DFT results

Experimentally, LiMn2O4 (Fd-3m) has a density of 4.32 g/cm³.
Q: What does r2SCAN+U give for LiMn2O4 (lithium manganese oxide) (P2/m, #10)?
A: The density is 4.49 g/cm³ and the energy above competing phases is 105 meV/atom.

As measured, HfOs (Pm-3m) has a = 3.239 Å (CsCl type).
Task: estimate the PBEsol result for HfOs (Pm-3m, #221).
Answer: lattice constant a 3.225 Å, density 18.26 g/cm³ and mean distance to the nearest neighbour 2.793 Å

Q: What does at 0 K, r2SCAN give for PbTiGeO5 (P1, #1)?
A: The largest clamped Pockels coefficient r is 48.14 pm/V, the clamped n³r in the best direction is 609.6 pm/V and the largest clamped n³r over the permittivity along the field is 11.22 pm/V.

Task: estimate the r2SCAN result for ZrTaNi6 (P-6m2, #187).
Answer: phonon-limited resistivity at 300 K 24.4 μΩ cm

Task: estimate the r2SCAN result for FeIr2 (Immm, #71).
Answer: density 17.97 g/cm³, energy above competing phases 97 meV/atom, cohesive energy 6.35 eV/atom and states at Fermi level 0.95 per eV per atom

Task: estimate the r2SCAN+rVV10 result for Co3Ni2Rh (P-62m, #189).
Answer: lowest optical vibration at Γ 160 cm⁻¹ and highest vibration at Γ, without the longitudinal shift 296 cm⁻¹

Experiment gives unstrained ZnS (F-43m) a volume of 19.09 Å³/atom (diffraction).
Q: What does PBEsol give for cubic zinc sulphide (+2% uniaxial deformation along [110])?
A: The volume is 19.3 Å³/atom.

Q: What does r2SCAN give for Na2ZnH4 (Fddd, #70)?
A: The density is 2.16 g/cm³, the energy above competing phases is -26 meV/atom and the cohesive energy is 2.08 eV/atom.

Q: What does PBEsol give for Al2AsP (P3m1)?
A: The volume is 21.7 Å³/atom.

Task: estimate the r2SCAN+U result for KTiCl3 (C2/m, #12).
Answer: volume 26.4 Å³/atom

Task: estimate the linear response in PBEsol result for La2In2I (P6_3/mmc, #194).
Answer: electron-phonon coupling λ 0.31

Task: estimate the PBE result for TiWGe2 (P4mm).
Answer: density of states within about 0.2 eV of the Fermi level 0.530 states/eV per atom and mean Fermi velocity 4.713 10⁵ m/s

Task: estimate the HSE06 result for PbGeTe2 (Cm, #8).
Answer: computed band gap 1.06 eV

Task: estimate the r2SCAN+rVV10 result for TaSeCl3 (Cmce, #64).
Answer: volume 25.7 Å³/atom

Task: estimate the PBEsol+DMFT at 600 K with a fixed double counting result for Li2FeSi (F-43m, #216) (double counting: fixed, kelvin: 600).
Answer: magnetic ions' share of the states at the poorer edge of the gap by DMFT, taken as 0 if there is no gap or a wide band sets it 0.0 %

Q: What does optB86b-vdW give for Zn5Te4I2 (P-4m2, #115)?
A: The net moment is 0.00 μB/atom.

Task: estimate the HSE06 result for RaBaTh2O6 (Pmn2_1, #31).
Answer: energy of formation -3.41 eV/atom

Task: estimate the PBEsol result for MgSc2GeO6 (P2_1/c, #14) (under 15 GPa).
Answer: lowest optical phonon at the zone centre (negative if imaginary) 112.2 cm⁻¹, mean electronic relative permittivity 4.577 and long-wavelength refractive index (mean over directions) 2.139

Experimentally, PtS (P42/mmc) at ambient pressure has a band gap of 1.4 eV (powder, diffuse reflectance).
Q: What does GW (G0W0 from PBE) give for cooperite (platinum(II) sulfide) (under 16 GPa) (remark: doubtful: the result may have an error that comes from the set-up or the analysis)?
A: The computed band gap is 0.22 eV.

Q: What does r2SCAN give for TaTe (R3m)?
A: The net moment is 0.00 μB/atom.

Q: What does LAK give for Ga3AsSb2 (I-4m2) (+3% biaxial strain in the (001) plane) (remark: doubtful)?
A: The energy relative to the unstrained cell is 15.64 meV/atom.

Q: What does r2SCAN give for the (100) surface of ScO (Fm-3m)?
A: The surface energy is 1.08 J/m2.

Q: What does r2SCAN give for UBO4 (I4_1/amd, #141)?
A: The volume is 10.7 Å³/atom.

Task: estimate the DD-r2SCANH with spin-orbit coupling result for Sr2SiP4 (I-42d).
Answer: computed band gap 1.63 eV

In the lab, Li2MoO4 (R-3) shows a density of 3.03 g/cm³ (single crystal).
Task: estimate the PBE result for Li2MoO4 (lithium molybdate) (I-42m, #121).
Answer: density 2.94 g/cm³, energy above competing phases 56 meV/atom and cohesive energy 5.30 eV/atom

Task: estimate the rev-vdW-DF2 result for ScSeCl (P3m1, #156).
Answer: density 3.58 g/cm³ and energy above competing phases 61 meV/atom

Task: estimate the r2SCANh result for Si2SeS3 (P21).
Answer: computed band gap 3.73 eV

Experimentally, RbZn4As3 (P4/mmm) has a band gap of 0.58 eV (polycrystal, Arrhenius fit of intrinsic resistivity above 595 K).
Q: What does HSE06 give for RbZn4As3 (P-6m2, #187)?
A: The computed band gap is 0.33 eV.

Q: What does PBEsol give for InAlN2 (P3m1) (+0.75% uniaxial strain along [0001]) (remark: doubtful)?
A: The static permittivity is 11.1.

Task: estimate the HSE06 result for RbPb2F5 (Immm, #71).
Answer: computed least direct gap 5.49 eV, computed band gap with spin-orbit coupling 4.83 eV, density 6.39 g/cm³ and energy above competing phases 47 meV/atom

Q: What does GW (G0W0 from PBE) give for ZnSiN2 (zinc silicon nitride) (P3m1, #156) (under 3 GPa)?
A: The computed band gap is 2.08 eV.

Q: What does r2SCAN give for Pr2Sc2As2O3 (I4/mmm, #139) (remark: 4f levels left out)?
A: The computed band gap is 0.00 eV.